HSE06+D3 gives hexagonal MoTeSe (space group P63mc) a mean atomic volume of 20.7 Å3/atom.
at 0 K, r2SCAN+rVV10 predicts that MoTeO5 (space group C2) has a maximum r_ij^S of 19.39 pm/V, a maximum clamped electro-optic figure of merit n³r of 255.6 pm/V and a constant-strain n³r normalised by the permittivity along the field for the most favourable direction of 8.96 pm/V.
r2SCAN gives tetragonal Ca2ScSi2 (space group P4/mbm) a magnetic moment per atom of 0.00 μB per atom.
r2SCAN linear response, Monte Carlo gives cubic Cu5Fe3S6Cl2 (space group I-43m) (transition: Néel) a T_N (linear response) of 798 K.
r2SCAN gives hexagonal BaSrMn2O6 (space group P-6m2) ((1,1) superlattice) a largest single-site spin moment (m_max) of 2.806 μ_B.
WC gives CuAu-type NaBi a calculated VBM–CBM gap of 0.00 eV. In the lab, it shows a band gap of 0 eV (a metal, no gap).
r2SCAN+rVV10 predicts that monoclinic Bi2MnS4 (space group C2/m) has a density of 6.11 g cm⁻³, a ΔE vs. competing phases of -1 meV/atom and a crystal binding energy relative to isolated atoms of 3.62 eV atom⁻¹.
PET-OMAD-S (machine-learned potential) predicts that orthorhombic Ca6As2Cl3Br3 (space group Pmmm) has a lowest ω_opt(Γ) (< 0 if imaginary) of 29.46 cm-1.
SevenNet-l3i5 (machine-learned potential) gives WC-type NbN (remark: without LO-TO splitting) a highest-frequency Γ mode without LO–TO splitting of 540 cm-1.
PBE+D3(BJ) gives a two-dimensional crystal of monoclinic Pt4S3Se4Te (space group Pm) (layer count 1) a cleaving energy of 0.71 J/m².
r2SCAN predicts that triclinic Hg2WTe2O8 (space group P-1) has a magnetic moment per atom of 0.00 μB per atom.
r2SCAN+rVV10 predicts that rhombohedral KSnBr3 (space group R-3) has a mean atomic volume of 37.9 Å3/atom.
PBE predicts that tetragonal Mo2Co3Pt3 (space group P-4m2) has an enthalpy of formation of -0.06 eV atom⁻¹.
PW91 gives 3R-CaSi2 (space group R-3m) a calculated VBM–CBM gap of 0.00 eV. As measured, it has a band gap of 0 eV (3-layer polytype, metallic, no gap).
G₀W₀@r2SCAN gives orthorhombic CdSnSeBr2 (space group Cmcm) a calculated minimum direct gap minus fundamental gap from G0W0, excluding exciton binding of 0.12 eV.
PBEsol predicts that 3R-LaCuO2 (remark: without LO-TO splitting) has a highest-frequency Γ mode without LO–TO splitting of 648 cm-1. Experiment gives it a highest zone-centre phonon of 652 cm⁻¹ (3-layer polytype, powder, Raman).